DFT results

- hexagonal KAg₅S₃ (P-62c), N incorporated on the S sublattice, 6h site at (0.45, 0.22, 0.25): HSE06 transition level above valence band (+1/0) 0.21 eV, transition level below conduction band (+1/0) 1.00 eV, transition level above valence band (0/-1) 1.01 eV, transition level below conduction band (0/-1) 0.20 eV
- monoclinic La₈CoSn₂ (C2/m): r2SCAN states at the Fermi level 0.80 per eV per atom
- orthorhombic Ac₂UO₆ (Immm): HSE06 computed band gap 3.11 eV
- orthorhombic MnTeBr (Pmmn): r²SCAN+rVV10 site moments (Mn) 4.03 μB, site moments (Te) -0.21 μB, site moments (Br) 0.03 μB
- MoSi₂N₄/WSe₂ vdW heterojunction: HSE06 with r²SCAN's spin-orbit shift computed lower sheet's gap 1.72 eV, computed upper sheet's gap 2.40 eV
- triclinic PtSi₃As₂ (P1), Te incorporated on the As sublattice, on the 1a site, fractional coordinates 0.44, 0.69, 0.31: r²SCAN with HSE06 band edges (remark: further charges may be stable) transition level above valence band (+1/0) 0.75 eV, transition level below conduction band (+1/0) 0.01 eV
- orthorhombic Ca₂GeSe₂S₂ (Ama2): PBEsol, with HSE06's band energies momentum relaxation time of holes 10 fs, hole mobility from full matrix elements, along the best axis 17 cm²/(V s), size of the Seebeck coefficient with 10¹⁸ holes per cm³, by that model 470 μV/K, holes' density-of-states mass on HSE06's bands 1.10 mₑ, weighted electron mobility, the mobility times the density-of-states mass to the power 3/2 16 cm²/(V s), ambipolar mobility 21.7 cm²/(V s)
- trigonal BaMg₂P₂O₈ (P-3): HSE06 electron effective mass 0.52 electron masses
- Pt2Ge3 (Pnma): r2SCAN states at Fermi level with spin-orbit coupling 0.22 per eV per atom
- triclinic Pd₁₃S₂ (P-1): r2SCAN nearest neighbours (Pd–S) 2.20 Å, nearest neighbours (Pd–Pd) 2.74 Å
- monoclinic Rb₂InPuBr₆ (P2₁/c): r²SCAN+U magnetic moment 0.50 μB per atom
- orthorhombic YBO₂Se (Cmc2₁), Cr incorporated on the Y sublattice: HSE06 transition level above valence band (+2/0) 0.01 eV, transition level below conduction band (+2/0) 3.28 eV, transition level above valence band (0/-1) 1.41 eV, transition level below conduction band (0/-1) 1.87 eV
- LiPF6 (R-3): r2SCAN r2SCAN gap without the coupling 9.24 eV
- stannite-type Cu₂ZnSiS₄, Li incorporated on the Zn sublattice, defect formation energy minimized over growth conditions: r²SCAN with HSE06 band edges formation energy with Fermi level at valence band top (charge 0) 0.78 eV, formation energy with Fermi level at valence band top (charge -1) 0.93 eV
- ThCo (Cmcm): PBEsol + SOC resistivity at 300 K (a) 15 μΩ cm, resistivity at 300 K (b) 33 μΩ cm, resistivity at 300 K (c) 15 μΩ cm
- SrAgSb (P63/mmc): r2SCAN magnetic moment 0.00 μB per atom
- tetragonal ordered In₀.₅Al₀.₅P (P-4m2): GW (G₀W₀@r²SCAN) computed smallest direct gap 2.597 eV; vs measured: In0.5Al0.5P (alloy, F-43m): smallest direct gap 2.69 eV (film, 5 K)
- monoclinic La₆CoNi₂ (P2₁/c): r2SCAN plasma frequency 1.87 eV, rms Fermi velocity 1.97 ×10⁵ m/s, resistivity times mean free path 30.5 ×10⁻¹⁶ Ω m², lowest plasma frequency 1.67 eV, highest plasma frequency 2.00 eV, resistivity times mean free path along best axis 26.7 ×10⁻¹⁶ Ω m²
- V2FeIr (Fm-3m): r2SCAN volume 13.2 Å³ per atom
- tetragonal Co₂WAl₃ (P-4m2): HSE06 computed band gap 0.00 eV
- cubic BaO(100) covered by cubic YMg(100), lattice match 2: r²SCAN+rVV10 shortest distance across 2.16 Å, interface dipole 2.21 eV
- RbZn2(BO3)Br2 (R32): r2SCAN largest Pockels coefficient 0.49 pm/V, largest n3r 1.93 pm/V, largest n3r over the permittivity along the field 0.44 pm/V
- crystalline AlCr on a HfO₂ substrate, with 2 O/nm² at the interface: r²SCAN with HSE06 band edges (remark: a learned potential made the glass; doubtful) hole barrier 4.261 eV
- tetragonal Nb₂PtCu (I4/mmm): PBEsol density of states within about 0.2 eV of the Fermi level 0.689 states/eV per atom, mean Fermi velocity 5.543 10⁵ m/s, shear modulus (Hill average) 77.05 GPa, Young's modulus (Hill average) 206.5 GPa, elastic constant C11 251.7 GPa, elastic constant C12 207.0 GPa